Task: estimate the DFT-PBEsol result for LuAlC in Cmcm.
Answer: room-temperature resistivity 16.0 μΩ-cm

Q: What does DFT-r2SCAN give for LiBaN in P4₂/mmc?
A: The calculated density is 4.25 g/cm^3 and the E_coh is 3.29 eV atom⁻¹.

Task: estimate the DFT-r2SCAN result for ScGaO2(OH)2 in Pm.
Answer: calculated density 4.33 g/cm^3, decomposition energy (negative if stable) 34 meV per atom and E_coh 5.10 eV atom⁻¹

Q: What does DFT-PBE give for RuIr2Zn in Cmcm?
A: The ΔHf is 0.11 eV atom⁻¹.

Q: What does GW (G₀W₀@PBE) give for K2Pt in Fm-3m?
A: The computed band gap is 2.45 eV.

Q: What does DFT-PBEsol give for a neutral vacant nitrogen site (Vac_N) (next to 6 Zr) in Zr₂TiN₃ in P-3m1 (24-site supercell)?
A: The density of states N(E) averaged over approximately EF ± 0.4 eV is 0.390 states/eV per atom.

Task: estimate the r²SCAN+rVV10 result for V₃O₂(PO₄) in P-1.
Answer: highest magnetic moment on any atom 1.87 μB, magnetic polarization J 0.00 T, abs((N_↑ − N_↓)/(N_↑ + N_↓)) at EF 0.0 % and ferromagnetic stabilization energy relative to the lowest competing magnetic order -174 meV per magnetic atom

Q: What does DFT-r2SCAN give for Zr3NbN4 in Pm-3m?
A: The ΔHf is -1.73 eV atom⁻¹.

In the lab, BaFCl (P4/nmm) at ambient pressure shows a bulk modulus of 62 GPa.
Q: What does DFT-PBEsol give for matlockite-type BaFCl in P4/nmm (under 3 GPa)?
A: The compression modulus is 62 GPa.

Q: What does DFT-r2SCAN give for GaAlO₃ in R-3?
A: The r2SCAN-calculated ε_inf is 3.50.

Task: estimate the DFT (LDA) result for a 2D slab of ordered GeTe₀.₅Se₀.₅ in Pmc2₁ (4-layer) (remark: doubtful).
Answer: surface ionisation energy 4.18 eV

Task: estimate the DFT (LDA) result for PtTe in P42/mmc.
Answer: density of states N(E) averaged over approximately EF ± 0.4 eV 0.215 states/eV per atom

Q: What does DFT-PBEsol give for ordered Ga₀.₅Al₀.₅P in P-4m2 (+2% equibiaxial strain in (001), other strain components zero)?
A: The electron effective mass m* is 0.28 m₀.

Task: estimate the PBEsol, quasi-harmonic to first order result for LiTb₂CdPb₂ in P3m1.
Answer: PBEsol coefficient of linear thermal expansion (CLTE) at room temperature, averaged over the three axes 15.9 ×10⁻⁶ K⁻¹, average linear thermal expansion coefficient from 300 to 1000 K calculated with PBEsol 16.4 ×10⁻⁶ K⁻¹, PBEsol Grüneisen parameter γ at room temperature 1.63 and αV BT (300 K, PBEsol) 2.68 MPa/K

Task: estimate the DFT-PBE result for C40 titanium disilicide.
Answer: magnetization M 0.00 μB/atom

Task: estimate the r²SCAN+rVV10 result for potassium dimolybdate (K₂Mo₂O₇) in P2₁/c.
Answer: ΔHf -2.26 eV atom⁻¹

Task: estimate the r²SCAN+U result for Co₃O(HPO₄)(PO₄)(OH) in P1.
Answer: calculated density 3.92 g/cm^3

Task: estimate the HSE06@PBE result for BeZnSeTe in P3m1 (biaxially strained by -0.75% in the (0001) plane).
Answer: computed band gap 2.24 eV

Task: estimate the DFT-r2SCAN result for Ba₂ZrS₄ in Cmce.
Answer: calculated density 4.17 g/cm^3, decomposition energy (negative if stable) -4 meV per atom and E_coh 5.31 eV atom⁻¹

Task: estimate the DFT-PBEsol result for sodium hexafluoroantimonate (NaSbF₆) in Fm-3m (under 3 GPa).
Answer: lowest zone-centre optic mode frequency (negative when imaginary) -68.44 cm-1

As measured, TaC (Fm-3m) has a volume of 11.04 Å³/atom (diffraction).
Task: estimate the DFT-r2SCAN result for rock-salt TaC in Fm-3m.
Answer: V/N 11.1 Å³ per atom

Task: estimate the MS2 result for O3-NaRhO₂ in R-3m (-4.5% equibiaxial strain in (0001), other strain components zero).
Answer: electron effective mass m* 0.77 m₀

Q: What does r²SCAN+rVV10 give for HgVO₃ in P2₁/c?
A: The computed band gap is 2.15 eV.

Task: estimate the DFT-r2SCAN result for Fe₃Ir in R-3m.
Answer: calculated density 11.65 g/cm^3, E_coh 5.39 eV atom⁻¹ and density of states at the Fermi energy 0.39 per eV per atom